Computed values

Within DFT (r2SCAN), LaC<sub>8</sub> (space group Fmmm) is found to have a volume of 11 Å³/atom.
Within PET-OMAD-S (machine-learned potential), half-Heusler MgPtSb is found to have a volume of 21 Å³/atom.
Experiment gives CuScO2 (P63/mmc) a volume of 12.79 Å³/atom (250 K, diffraction). copper scandium oxide (space group R-3m) was studied in DFT (r2SCAN), where its volume equals 11 Å³/atom.
Measurements on SrGaSiH (P3m1) find a volume of 19.00 Å³/atom (diffraction). SrGaSiH (space group P3m1) was studied in DFT (PBE), where its volume equals 19 Å³/atom.